Q: What does DFT-HSE06 give for cubic perovskite TiPbO₃?
A: The computed band gap is 2.73 eV.

Q: What does DFT-r2SCAN give for TaBiO₄ in Cmc2₁?
A: The computed band gap is 3.23 eV.
Experiment gives TaBiO4 (phase not stated) a band gap of 2.7 eV.

Q: What does DFT-HSE06 give for the (11-20) surface of MgRh3In2 in P-3m1 (8.9 Å film)?
A: The computed band gap is 0.00 eV.

Task: estimate the r2SCAN+rVV10 result for PdRb₂I₄ in P4/mmm.
Answer: computed band gap 1.05 eV

Task: estimate the r2SCAN+U result for CoAcSr₂O₅ in I4/mcm.
Answer: computed band gap 1.39 eV

Task: estimate the DFT-HSE06 result for NiMg₃O₄ in Cmmm.
Answer: computed band gap 5.27 eV

Q: What does HSE06+D3(BJ) give for an atomically thin sheet of Mo₂SeTe₃ in Pm (1 layer)?
A: The computed band gap is 0.00 eV.

Task: estimate the DFT-HSE06 result for Li₂RbCsTe₂ in P4mm.
Answer: computed band gap 2.99 eV

Task: estimate the DFT-r2SCAN result for Zn₄Pb₃CdSe₈ in P3m1.
Answer: computed band gap 0.30 eV

Q: What does DD-RSH-CAM give for AsFI₂ in Cm?
A: The computed band gap is 2.84 eV.

Q: What does r2SCAN+rVV10 give for Rb4TeSe in P4/mmm?
A: The computed band gap is 2.11 eV.

Q: What does DFT-HSE06 give for Bi₂Se₃ in C2/m?
A: The computed band gap is 0.84 eV.
In experiments on Bi2Se3 (phase not stated), the band gap is 0.3 eV (direct).

Task: estimate the AM05 result for Hf₂Y₂GeSi in P4mm (on the lattice of Y2Ti2GeSi).
Answer: computed band gap 0.00 eV

Task: estimate the DFT-r2SCAN result for Zn₂Au₄MnMg in P4/mmm.
Answer: computed band gap 0.00 eV

Task: estimate the r2SCAN+rVV10 result for Zr₂Ba₃S₆ in R-3c.
Answer: computed band gap 0.00 eV

Q: What does DFT-r2SCAN give for Nb5FeRu10B4 in P4/m?
A: The computed band gap is 0.00 eV.

Task: estimate the r2SCAN+SOC result for Nb2AsP in Pmc21.
Answer: computed band gap 0.00 eV

Q: What does DFT-HSE06 give for Bi₃Ra₄LiO₁₂ in Im-3m?
A: The computed band gap is 1.80 eV.

Q: What does HSE06+D3 give for Bi2S3 in Pnma?
A: The computed band gap is 1.86 eV.
In the lab, it shows a band gap of 1.3 eV (orthorhombic).

Q: What does MS1 give for MgAu₃ in I4/mmm?
A: The computed band gap is 0.00 eV.

Task: estimate the r2SCAN+rVV10 result for MgCdSn2As4 in I-4.
Answer: computed band gap 0.55 eV

Task: estimate the DFT-HSE06 result for GaCu₈ in I4/mmm.
Answer: computed band gap 0.00 eV

Q: What does rSCAN give for cubic ReO₃ in Pm-3m?
A: The computed band gap is 0.00 eV.
Measurements on it find a band gap of 0 eV (metallic, no gap).

Task: estimate the DFT-HSE06 result for BaS₂ in Immm.
Answer: computed band gap 1.97 eV
When BaS2 (C2/c) is measured, the band gap is 2.72 eV (nanostructure, diffuse reflectance).